First-principles data

beta-MnS in #216; hybrid DFT (HSE06); theoretical direct band gap 3.39 eV
Ba₄PtO₆ in #167; GW (G0W0 from r2SCAN); theoretical direct band gap 3.90 eV; renormalisation factor Z at the valence-band maximum 0.76; quasiparticle weight at the conduction band minimum 0.79; bandgap calculated with spin–orbit coupling (SOC) 3.73 eV; theoretical minimum direct band gap with spin-orbit coupling 3.84 eV
C₈H₂₁NO₃Se in #2; hybrid DFT (HSE06); theoretical direct band gap 6.09 eV; bandgap calculated with spin–orbit coupling (SOC) 6.07 eV
C₁₇H₁₀ClN₃O₂ in #2; hybrid DFT (HSE06); theoretical direct band gap 3.06 eV; bandgap calculated with spin–orbit coupling (SOC) 3.00 eV
rutile MnF₂ in #136; hybrid DFT (HSE06); theoretical direct band gap 4.84 eV [experiment: band gap 9.0 eV (rutile)]
Tl₂Au₄S₃ in #59; hybrid DFT (HSE06); theoretical direct band gap 1.68 eV; bandgap calculated with spin–orbit coupling (SOC) 1.40 eV; theoretical minimum direct band gap with spin-orbit coupling 1.40 eV [experiment: Tl2Au4S3 (phase not stated): band gap 1.63 eV (direct)]
CrBr3 in R-3; DFT (r2SCAN); theoretical direct band gap 2.11 eV [experiment: optical gap 1.68 eV (4.2 K, optical absorption)]
Rb₃LaBr₆ in #14; hybrid DFT (HSE06); theoretical direct band gap 5.88 eV; bandgap calculated with spin–orbit coupling (SOC) 5.73 eV; theoretical minimum direct band gap with spin-orbit coupling 5.73 eV
Ag₂CdSiTe₃Se in #8; hybrid DFT (HSE06); theoretical direct band gap 1.14 eV
Na₃Al₂(PO₄)₂F₃ in #36; hybrid DFT (HSE06); theoretical direct band gap 6.76 eV; bandgap calculated with spin–orbit coupling (SOC) 6.75 eV
LaMn₂NTe₂ in #59; DFT (r2SCAN); theoretical direct band gap 1.80 eV
Rb3Ce3PaTe8 in R-3m; hybrid DFT (HSE06); theoretical direct band gap 2.17 eV
Rb₃AlP₂ in #72; hybrid DFT (HSE06); theoretical direct band gap 1.29 eV
AgBrCl in Cm; hybrid DFT (HSE06); theoretical direct band gap 1.44 eV
LiHg₂AlS₄ in #82; hybrid DFT (HSE06); theoretical direct band gap 2.46 eV; bandgap calculated with spin–orbit coupling (SOC) 2.45 eV; theoretical minimum direct band gap with spin-orbit coupling 2.45 eV
Tl₂SrP₂O₆ in #12; hybrid DFT (HSE06); theoretical direct band gap 4.75 eV; bandgap calculated with spin–orbit coupling (SOC) 4.30 eV; theoretical minimum direct band gap with spin-orbit coupling 4.49 eV